DFT results

Ca2BiO2(AsO4) (space group No. 36) was studied in r²SCAN, where its me*[001] equals 0.49 mₑ, its effective electron mass in the a direction equals 0.91 mₑ and its electron effective mass me* along the b direction equals 7.5 mₑ.

Ti3Mn2Ag (space group P4/mmm) was studied in r²SCAN, where its energy below which phonons contribute half of the electrical resistivity at 77 K equals 15 meV.

Within r²SCAN, BiGaRuO6 (space group No. 102) is found to have an electron effective mass in the ab plane of 0.41 mₑ and a me*[001] of 0.17 mₑ.

PmRhTeO6 (space group No. 163) was studied in r²SCAN, where its magnitude of the O quadrupole coupling constant equals 6.65 MHz and its highest O NQR frequency equals 1.83 MHz.

NiGeTaO6 (space group No. 102) was studied in r²SCAN+U, where its Ge–O nearest-neighbor distance equals 1.88 angstrom, its Ni–O nearest-neighbor distance equals 1.93 angstrom and its Ta–O nearest-neighbor distance equals 1.94 angstrom.

Within r²SCAN, Na4BrCl3 (space group No. 221) is found to have a ΔHf of -2.02 eV atom⁻¹.

Within r²SCAN, SrAgInF6 (space group No. 102) is found to have a mass per unit volume of 4.60 g/cm3.

La2Co (space group No. 2) was studied in r²SCAN, where its plasma frequency equals 2.27 eV, its square root of the mean-square Fermi velocity equals 2.98 ×10⁵ m/s, its λ × ρ0 equals 30.7 ×10⁻¹⁶ Ω m², its minimum unscreened plasma frequency equals 1.80 eV, its largest principal plasma frequency equals 2.71 eV and its electrical resistivity times electron mean free path (ρ·λ) for transport along the best axis equals 22.7 ×10⁻¹⁶ Ω m².

Within r²SCAN, monoclinic CoGe (space group No. 12) is found to have a calculated energy band gap of 0.00 eV. Measurements on CoGe (P213) find a band gap of 0 eV (metallic, no gap).

Within r²SCAN+U, Ni3Fe2Sb(PO4)6 (space group R3) is found to have a total spin magnetic moment with spin-orbit coupling of 5.00 μB per formula unit.

Within r²SCAN and r²SCAN+rVV10, BiInS (space group No. 12) is found to have an electronic dielectric constant of 10.1, an ionic part of the relative permittivity of 3.77, a refractive index of 3.17, a birefringence of 0.592, a normal-incidence reflectance below the band gap of 0.271 and an electronic dipole polarizability of 16.1 Å³ per formula unit.

Within r²SCAN, Y4ScS5 (space group No. 139) (remark: metallic, and in good metals electrons carry most of the heat) is found to have a ratio of bulk to shear moduli (K/G) of 2.00, a longitudinal sound velocity vL of 6.06 km s⁻¹, a transverse speed of sound of 3.32 km s⁻¹, a mean sound speed of 3.70 km s⁻¹, a Debye temperature of 403 K and a κ_min of 0.94 W m-1 K-1.

BaBiSb (space group No. 63) was studied in r²SCAN+rVV10, where its occupation n_5s per Sb atom equals 1.8, its occupied Sb 5s band centre relative to EF equals -9.36 eV, its occupation n_5p per Sb atom equals 3.9 and its occupied Sb 5p band centre relative to EF equals -2.69 eV.

cubic Laves phase CaRh2 was studied in r²SCAN, where its calcium phonon band centre equals 186 cm-1 and its rhodium phonon band centre equals 129 cm-1.

Au4In2Ga (space group No. 63) was studied in r²SCAN, where its CIE 1976 lightness equals 90, its CIE a* equals 0.00, its b* (CIELAB color) equals 2 and its C*ab equals 2.

Within r²SCAN, Au2NiAl (space group No. 99) is found to have a magnitude of the Al quadrupole coupling constant of 2.94 MHz and a highest Al NQR frequency of 0.883 MHz.

Within r²SCAN, ZrPd7Sn2 (space group I4/mmm) is found to have a 450 nm reflectance of 60 %, a 550 nm reflectance of 64 %, a 633 nm reflectance of 62 % and a 650 nm reflectance of 60 %.

Ba2In2Sn (space group No. 12) was studied in r²SCAN, where its density of electronic states at εF equals 0.39 per eV per atom.

Within r²SCAN, HfZrTiNi2Pd2As4 (space group No. 6) is found to have a volume per atom of 16.5 A^3/atom.

Within r²SCAN, Sr2Mg3Rh2 (space group No. 12) is found to have a volume per atom of 24.1 A^3/atom.

Within GGA-PBEsol, Fr2Rb4IBr5 (space group No. 12) is found to have a transverse wave speed cT in a polycrystalline solid of 1.208 km s⁻¹ and an elastic Debye temperature θD of 113.4 K.

Within GGA-PBEsol, Ta2SiGe (space group No. 10) is found to have a lowest zone-centre optic mode frequency (negative when imaginary) of -85.68 cm-1.

Within r²SCAN, La4PdIn (space group No. 15) is found to have a magnitude of the In quadrupole coupling constant of 104 MHz and a highest In NQR frequency of 16.6 MHz.

WS2 (space group P-6m2) was studied in r²SCAN+rVV10, where its W–S nearest-neighbor distance equals 2.41 angstrom.

NaAsS2 (space group No. 14) (temperature: 300 K) was studied in r²SCAN, where its 50% thermal conductivity accumulation frequency equals 43 cm-1 and its 90% thermal conductivity accumulation frequency equals 132 cm-1.

Within GGA-PBEsol, CaPdAg (space group Imma) (on the lattice of CaPdCu) is found to have a room-temperature resistivity of 6.7 uOhm cm.

the CaAgSb(210) surface (space group No. 62) (Sb-terminated, with Ca beneath, from the bulk band edges) was studied in r²SCAN, where its surface ionization potential (IP) equals 3.66 eV.

Within HSE06+SOC, n-type conduction in Zr6O11 (space group No. 25) is found to have a maximum S²σ/τ at 300 K of 6.6 ×10¹⁰ W/(m K² s), a maximum S²σ/τ at 600 K of 12 ×10¹⁰ W/(m K² s) and a maximum S²σ/τ at 900 K of 16 ×10¹⁰ W/(m K² s).

Within GGA-PBEsol, Ba4AuZn (space group No. 123) (using the Ba4CuZn cell parameters) (remark: without LO-TO splitting) is found to have a highest optical phonon frequency at Γ of 114 cm-1.

Within HSE, DyAsS (space group Pnma) is found to have an intrinsic Seebeck coefficient along the c axis at 300 K of 65 μV/K, an intrinsic Seebeck coefficient along the c axis at 600 K of 23 μV/K and an intrinsic Seebeck coefficient along the c axis at 900 K of -8 μV/K.

Al and V on each other's sites in Al2V4O9 (space group C2/c) (charge: 0) was studied in r²SCAN+U, where its antisite pair formation energy (nearby sites) equals 0.04 eV.

Within r²SCAN shifted to the HSE06 gap, SrAcScO4 (space group No. 107) is found to have a n(0) of 1.97, an electronic dielectric constant of 3.90, an index of refraction n for 589 nm light of 2.01, a zero-frequency electronic birefringence Δn(0) of 0.007, a 589 nm birefringence of 0.006 and an Abbe number Vd of 40.